Simulation summary

Q: What does r2SCAN+rVV10 give for CsDyS2 (R-3m)?
A: The mean phonon frequency (Cs) is 66 cm-1, the mean phonon frequency (Dy) is 107 cm-1 and the mean phonon frequency (S) is 220 cm-1.

Task: estimate the r2SCAN+rVV10 result for Ag(111) on ZrSi(210) (FeB structure).
Answer: work of separation 2.11 J/m², work of adhesion (at most twice the metal's surface energy) 2.11 J/m², contact angle 45 degrees and spacing 2.04 Å

Q: What does r2SCAN meta-GGA give for HfAgGa (P-6m2)?
A: The volume is 18 Å³ per atom.

Q: What does r2SCAN with HSE06 band edges give for a native Au interstitial in Au₂ZnF₈ (P2₁/c, monoclinic)?
A: The emission width at 300 K (hole capture at charge 0) is 0.45 eV.

Task: estimate the r2SCAN with HSE06 band edges result for Ca vacancy in SrCa5O6 (C2/m) (site 4g at 0 0.33 0).
Answer: transition level above valence band (-1/-2) 1.39 eV and transition level below conduction band (-1/-2) 3.80 eV

Q: What does r2SCAN meta-GGA give for BiSn₄In₂ (Cmmm, orthorhombic)?
A: The interband ε2 (0.5 eV) is 151, the interband ε2 (0.75 eV) is 108, the interband ε2 (1 eV) is 94, the interband ε2 (1.25 eV) is 60, the interband ε2 (1.5 eV) is 45 and the interband ε2 (2 eV) is 20.

Q: What does r2SCAN meta-GGA give for SnZr₆O₂F₂₂ (P6₃mc, hexagonal)?
A: The bulk over shear modulus is 2.36, the longitudinal sound speed is 6.07 km/s, the transverse sound speed is 3.16 km/s, the mean sound speed is 3.53 km/s, the Debye temperature is 461 K and the minimum lattice thermal conductivity is 1.3 W/(m K).

Task: estimate the r2SCAN+U result for W₄Bi₁₁YTe₄O₄₂ (P1, triclinic).
Answer: density 8.69 g/cm³ and energy above competing phases 13 meV/atom

Task: estimate the r2SCAN+D3(BJ)-ATM result for SrCsH₂F (P4/mmm, tetragonal).
Answer: theoretical smallest direct gap 3.156 eV

Q: What does r2SCAN meta-GGA give for Th3Ni3Sn4 (I-43d)?
A: The absorption of a small sphere in water (400 to 700 nm) is 12 μm²/μm³ and the absorption of a small sphere in water (700 to 1350 nm) is 6.1 μm²/μm³.

Task: estimate the r2SCAN+rVV10 result for AlSb (P42/mnm) (at 300 K).
Answer: lattice thermal conductivity (a) 15 W/(m K), lattice thermal conductivity (b) 15 W/(m K) and lattice thermal conductivity (c) 22 W/(m K)
Measurements on AlSb (F-43m) find a thermal conductivity of 0.6 W/(cm K) (298 K, lattice part). Measurements on AlSb (sphalerite, F-43m) find a thermal conductivity of 60 W/(m K) (300 K).

Q: What does r2SCAN+U and PBEsol+U give for Ruddlesden–Popper Mn₂Ca₃O₇ (Cmc2₁, orthorhombic)?
A: The elastic constant (C11) is 272 GPa, the elastic constant (C12) is 140 GPa, the elastic constant (C13) is 118 GPa, the elastic constant (C22) is 253 GPa, the elastic constant (C23) is 102 GPa and the elastic constant (C33) is 250 GPa.

Task: estimate the r2SCAN + SOC result for electrons in Rb2Se3 (Cmc21) (remark: The undoped crystal's own electrons and holes change the coefficient by 10 μV/K or more up to 10¹⁸ per cm³ at 900 K, and the second set's often at heavier doping and lower temperature too. Those values hang on the gap, and on giving electrons and holes the same relaxation time. r2SCAN usually makes a gap too narrow. HSE06 gives these bands a gap of 1.55 eV).
Answer: Seebeck coefficient at 300 K (doping 1e+18 per cm³) -469 μV/K, Seebeck coefficient at 300 K (doping 1e+19 per cm³) -274 μV/K, Seebeck coefficient at 300 K (doping 1e+20 per cm³) -108 μV/K and Seebeck coefficient at 300 K (doping 1e+21 per cm³) -20 μV/K

Task: estimate the r2SCAN+rVV10 result for C₁₂H₁₃CdCl₂N₅ (P1̄, triclinic).
Answer: field gradient Vzz (Cd) -2.98 ×10²¹ V/m² and field gradient's asymmetry (Cd) 0.59

Q: What does r2SCAN+rVV10 give for Hg₃Sb₂Br₂ (P1̄, triclinic)?
A: The mean electron mass is 0.13 electron masses.

Task: estimate the HSE06 hybrid DFT result for melilite-type ZnSr₂Ge₂O₇.
Answer: theoretical least direct gap 5.07 eV, density 4.63 g/cm³ and energy above competing phases -20 meV/atom
When it is measured, the band gap is 4.31 eV (powder, 295 K, diffuse reflectance).

Task: estimate the r2SCANh result for InNa₂SbS₄ (R3̄m, rhombohedral).
Answer: energy of formation -0.9 eV per atom

Q: What does r2SCAN+rVV10 give for C₁₅H₁₅N₅O₃Zn (P1̄, triclinic)?
A: The electron density of states mass is 9.9 m_e, the effective density of conduction states at 300 K is 7.9e+20 per cm³, the distance to the next conduction band is 0.06 eV, the hole mass is 25 m_e, the hole density of states mass is 11 m_e and the effective density of valence states at 300 K is 9.1e+20 per cm³.

Q: What does r2SCAN meta-GGA give for K5YbMo4O16 (C2/c)?
A: The distance to the next valence band of its spin is 0.00 eV and the distance to the valence top of the other spin is 0.24 eV.

Task: estimate the r2SCAN with HSE06 band edges result for an interstitial H atom in ScLiO₂ (I4₁/amd, tetragonal) (at the chemical potential limit most favorable to the defect).
Answer: formation energy with Fermi level at valence band top (charge +1) -1.70 eV and formation energy with Fermi level at valence band top (charge -1) 6.93 eV

Task: estimate the r2SCAN+rVV10 result for InHg₂CuSe₄ (Cm, monoclinic).
Answer: volume 26 Å³ per atom

Task: estimate the r2SCAN meta-GGA result for Mn2Ir (P4/mmm).
Answer: density 12.02 g/cm³, energy above competing phases 6 meV/atom and cohesive energy 4.93 eV/atom

Q: What does r2SCAN meta-GGA give for Zr13S24 (P-1)?
A: The volume is 23 Å³ per atom.

Q: What does r2SCAN+rVV10 give for ScSrAs (I4/mmm, tetragonal)?
A: The field gradient Vzz (Sr) is -2.04 ×10²¹ V/m², the field gradient's asymmetry (Sr) is 0.00, the quadrupole coupling size (Sr) is 15.0 MHz, the highest NQR line (Sr) is 2.50 MHz, the field gradient Vzz (Sc) is -3.62 ×10²¹ V/m² and the field gradient's asymmetry (Sc) is 0.80.